Y3Au4Al7 in C2/m
functional: DFT (r2SCAN)
unscreened plasma energy of the conduction electrons: 3.68 eV
minimum unscreened plasma energy over polarizations: 2.67 eV
ħω of the lowest plasmon: 14.89 eV
negative of the ratio of the real to the imaginary part of the permittivity at 633 nm: 0.22
solar absorptance of an opaque sample: 39 %
fraction of daylight transmitted by a 10-nm-thick film: 24 %

HfCuSi in I4/mmm
functional: DFT (r2SCAN)
unscreened plasma energy of the conduction electrons: 4.46 eV
minimum unscreened plasma energy over polarizations: 4.21 eV
ħω of the lowest plasmon: 18.19 eV
solar absorptance of an opaque sample: 49 %
fraction of daylight transmitted by a 10-nm-thick film: 25 %
width of the hyperbolic frequency range: 0.00 eV

Y2PO in Pmmn
functional: DFT (r2SCAN)
unscreened plasma energy of the conduction electrons: 2.35 eV
minimum unscreened plasma energy over polarizations: 0.23 eV
ħω of the lowest plasmon: 0.80 eV
threshold photon energy ħω_ib for interband absorption: 0.75 eV
width Δ(ħω) of the transparency band above the plasmon: 0.00 eV
solar absorptance of an opaque sample: 68 %

La5Mg2Ru3 in I213
functional: DFT (r2SCAN)
unscreened plasma energy of the conduction electrons: 1.48 eV
ħω of the lowest plasmon: 10.93 eV
solar absorptance of an opaque sample: 42 %
fraction of daylight transmitted by a 10-nm-thick film: 18 %
mean imaginary dielectric constant ε₂ due to interband transitions at wavelengths of 800 to 2500 nm: 39

Nb5Ni in Cmmm
functional: DFT (r2SCAN)
unscreened plasma energy of the conduction electrons: 4.10 eV
minimum unscreened plasma energy over polarizations: 3.66 eV
ħω of the lowest plasmon: 11.88 eV
negative of the ratio of the real to the imaginary part of the permittivity at 633 nm: 0.57
solar absorptance of an opaque sample: 29 %
fraction of daylight transmitted by a 10-nm-thick film: 14 %

Li3Ag4Zn2 in P-3m1
functional: DFT (r2SCAN)
unscreened plasma energy of the conduction electrons: 7.50 eV
minimum unscreened plasma energy over polarizations: 6.27 eV
ħω of the lowest plasmon: 8.38 eV
negative of the ratio of the real to the imaginary part of the permittivity at 633 nm: 4.6
solar absorptance of an opaque sample: 10 %
fraction of daylight transmitted by a 10-nm-thick film: 45 %

RhZn6 in Fm-3m
functional: DFT (r2SCAN)
unscreened plasma energy of the conduction electrons: 4.57 eV
ħω of the lowest plasmon: 12.93 eV
negative of the ratio of the real to the imaginary part of the permittivity at 633 nm: 0.15
solar absorptance of an opaque sample: 39 %
fraction of daylight transmitted by a 10-nm-thick film: 31 %
mean imaginary dielectric constant ε₂ due to interband transitions at wavelengths of 800 to 2500 nm: 46

colusite Cu13Ge3MoS16
functional: DFT (r2SCAN)
unscreened plasma energy of the conduction electrons: 1.35 eV
ħω of the lowest plasmon: 19.34 eV
solar absorptance of an opaque sample: 69 %
fraction of daylight transmitted by a 10-nm-thick film: 44 %
mean imaginary dielectric constant ε₂ due to interband transitions at wavelengths of 800 to 2500 nm: 3.4

IrTe2 in P-3m1
functional: r2SCAN+rVV10
unscreened plasma energy of the conduction electrons: 5.02 eV
minimum unscreened plasma energy over polarizations: 3.98 eV
ħω of the lowest plasmon: 8.69 eV
solar absorptance of an opaque sample: 46 %
fraction of daylight transmitted by a 10-nm-thick film: 30 %
width of the hyperbolic frequency range: 0.00 eV
experiment: plasma energy = 4.84 eV (roughly, in the basal plane, at 300 K, by optical reflectance, on a single crystal)

Sr2Zn3Al2 in C2/m
functional: DFT (r2SCAN)
unscreened plasma energy of the conduction electrons: 4.33 eV
minimum unscreened plasma energy over polarizations: 3.26 eV
ħω of the lowest plasmon: 10.95 eV
negative of the ratio of the real to the imaginary part of the permittivity at 633 nm: 0.28
solar absorptance of an opaque sample: 38 %
fraction of daylight transmitted by a 10-nm-thick film: 22 %

Y2PdGa10 in I4/mmm
functional: DFT (r2SCAN)
unscreened plasma energy of the conduction electrons: 3.86 eV
minimum unscreened plasma energy over polarizations: 1.99 eV
ħω of the lowest plasmon: 14.15 eV
negative of the ratio of the real to the imaginary part of the permittivity at 633 nm: 0.08
solar absorptance of an opaque sample: 35 %
fraction of daylight transmitted by a 10-nm-thick film: 13 %

ScHf2Ru4Al in R-3m
functional: DFT (r2SCAN)
unscreened plasma energy of the conduction electrons: 4.44 eV
minimum unscreened plasma energy over polarizations: 4.36 eV
ħω of the lowest plasmon: 15.93 eV
solar absorptance of an opaque sample: 47 %
fraction of daylight transmitted by a 10-nm-thick film: 28 %
width of the hyperbolic frequency range: 0.00 eV

MgZrCdTl in Pmmm
functional: DFT (r2SCAN)
unscreened plasma energy of the conduction electrons: 4.21 eV
minimum unscreened plasma energy over polarizations: 4.15 eV
ħω of the lowest plasmon: 12.00 eV
solar absorptance of an opaque sample: 47 %
fraction of daylight transmitted by a 10-nm-thick film: 23 %
width of the hyperbolic frequency range: 0.00 eV

Ni5GaBi in P4/mmm
functional: DFT (r2SCAN)
unscreened plasma energy of the conduction electrons: 3.08 eV
minimum unscreened plasma energy over polarizations: 2.93 eV
ħω of the lowest plasmon: 16.07 eV
negative of the ratio of the real to the imaginary part of the permittivity at 633 nm: 0.58
solar absorptance of an opaque sample: 34 %
fraction of daylight transmitted by a 10-nm-thick film: 26 %

TiVMo4 in C2/m
functional: DFT (r2SCAN)
unscreened plasma energy of the conduction electrons: 6.54 eV
minimum unscreened plasma energy over polarizations: 5.49 eV
ħω of the lowest plasmon: 11.19 eV
negative of the ratio of the real to the imaginary part of the permittivity at 633 nm: 0.02
solar absorptance of an opaque sample: 34 %
fraction of daylight transmitted by a 10-nm-thick film: 14 %

Y4In5 in P63/mcm
functional: DFT (r2SCAN)
unscreened plasma energy of the conduction electrons: 2.71 eV
minimum unscreened plasma energy over polarizations: 2.33 eV
ħω of the lowest plasmon: 12.42 eV
negative of the ratio of the real to the imaginary part of the permittivity at 633 nm: 0.38
solar absorptance of an opaque sample: 36 %
fraction of daylight transmitted by a 10-nm-thick film: 25 %

DyNiAl2 in Cmcm
functional: DFT (r2SCAN)
unscreened plasma energy of the conduction electrons: 3.94 eV
minimum unscreened plasma energy over polarizations: 3.10 eV
ħω of the lowest plasmon: 14.98 eV
negative of the ratio of the real to the imaginary part of the permittivity at 633 nm: 0.07
solar absorptance of an opaque sample: 44 %
fraction of daylight transmitted by a 10-nm-thick film: 24 %

RhIr in I41/amd
functional: DFT (r2SCAN)
unscreened plasma energy of the conduction electrons: 8.71 eV
minimum unscreened plasma energy over polarizations: 8.00 eV
negative of the ratio of the real to the imaginary part of the permittivity at 633 nm: 0.78
solar absorptance of an opaque sample: 18 %
fraction of daylight transmitted by a 10-nm-thick film: 8 %
width of the hyperbolic frequency range: 0.00 eV

CaIr2 in P63/mmc
functional: DFT (r2SCAN)
unscreened plasma energy of the conduction electrons: 4.40 eV
minimum unscreened plasma energy over polarizations: 4.32 eV
negative of the ratio of the real to the imaginary part of the permittivity at 633 nm: 0.22
solar absorptance of an opaque sample: 37 %
fraction of daylight transmitted by a 10-nm-thick film: 17 %
width of the hyperbolic frequency range: 0.00 eV

SrZn3Al in I4mm
functional: DFT (r2SCAN)
unscreened plasma energy of the conduction electrons: 6.06 eV
minimum unscreened plasma energy over polarizations: 5.98 eV
ħω of the lowest plasmon: 11.68 eV
negative of the ratio of the real to the imaginary part of the permittivity at 633 nm: 0.34
solar absorptance of an opaque sample: 31 %
fraction of daylight transmitted by a 10-nm-thick film: 26 %

PdAu6In in P-6m2
functional: DFT (r2SCAN)
unscreened plasma energy of the conduction electrons: 6.62 eV
minimum unscreened plasma energy over polarizations: 6.35 eV
negative of the ratio of the real to the imaginary part of the permittivity at 633 nm: 1.0
solar absorptance of an opaque sample: 28 %
fraction of daylight transmitted by a 10-nm-thick film: 33 %
width of the hyperbolic frequency range: 0.00 eV

Sr2CaGaO in P4/mmm
functional: r2SCAN+rVV10
unscreened plasma energy of the conduction electrons: 2.55 eV
minimum unscreened plasma energy over polarizations: 2.36 eV
ħω of the lowest plasmon: 8.33 eV
solar absorptance of an opaque sample: 61 %
fraction of daylight transmitted by a 10-nm-thick film: 41 %
width of the hyperbolic frequency range: 0.00 eV

MgZrGaAl in Pmmm
functional: DFT (r2SCAN)
unscreened plasma energy of the conduction electrons: 5.15 eV
minimum unscreened plasma energy over polarizations: 4.87 eV
ħω of the lowest plasmon: 15.09 eV
solar absorptance of an opaque sample: 45 %
fraction of daylight transmitted by a 10-nm-thick film: 20 %
width of the hyperbolic frequency range: 0.00 eV

Zr2AuGa in P4/mmm
functional: DFT (r2SCAN)
unscreened plasma energy of the conduction electrons: 4.95 eV
minimum unscreened plasma energy over polarizations: 3.43 eV
ħω of the lowest plasmon: 14.14 eV
negative of the ratio of the real to the imaginary part of the permittivity at 633 nm: 0.01
solar absorptance of an opaque sample: 42 %
fraction of daylight transmitted by a 10-nm-thick film: 25 %